DFT results

WC run on wurtzite gallium monophosphide finished: volume = 20.5 Å³ per atom [lab value: GaP (F-43m): volume = 20.24 Å³/atom (diffraction)]
r2SCAN+rVV10 with HSE06 band edges run on RbAgSe4 [P212121], N on Se's site, site 4a at 0.14 0.36 0.82 finished: zero phonon line (hole capture at charge -1) = 1.11 eV, relaxation energy (hole capture at charge -1) = 0.46 eV, mean phonon energy (hole capture at charge -1) = 26 meV, lower bound on the Huang Rhys factor (hole capture at charge -1) = 17.4, classical barrier to nonradiative capture (hole capture at charge -1) = 0.24 eV, emission peak if radiative (hole capture at charge -1) = 0.66 eV
DFT-HSE06 run on Ba1 Ge1 Hg1 [P6₃/mmc] (remark: doubtful) finished: density of states within about 0.2 eV of the Fermi level = 0.040 states/eV per atom
G₀W₀@r2SCAN run on Al7 F17 O2 [Cc] finished: least direct gap by G0W0 from r2SCAN = 8.97 eV, excess of the least direct gap over the band gap by G0W0 from r2SCAN = 0.00 eV
DFT-HSE06 run on Mg1 Mn4 S8 [F4̄3m] finished: theoretical gap of one spin = 2.51 eV
r2SCAN+rVV10 run on Cu₂HgSiTe₄(110) on a Cs₂SnCl₆(110) substrate finished: work of separation = 0.189 J/m², shortest distance across = 2.26 Å, interface dipole = 0.474 eV
DFT-r2SCAN run on Cr1 Te6 Ti3 [C2/m], wavelength: 633, thickness: 10 finished: yellowness b* = 1, chroma C* = 1, share of sunlight that a flat surface absorbs = 59 %, transmittance of daylight through a film 10 nm thick = 39 %, width of the hyperbolic range of photon energy = 0.00 eV, contrast of the reflectance between polarisations at 633 nm = 8 points
DFT-HSE06 run on HfRh2Cu [P4/mmm] finished: volume = 14.6 Å³ per atom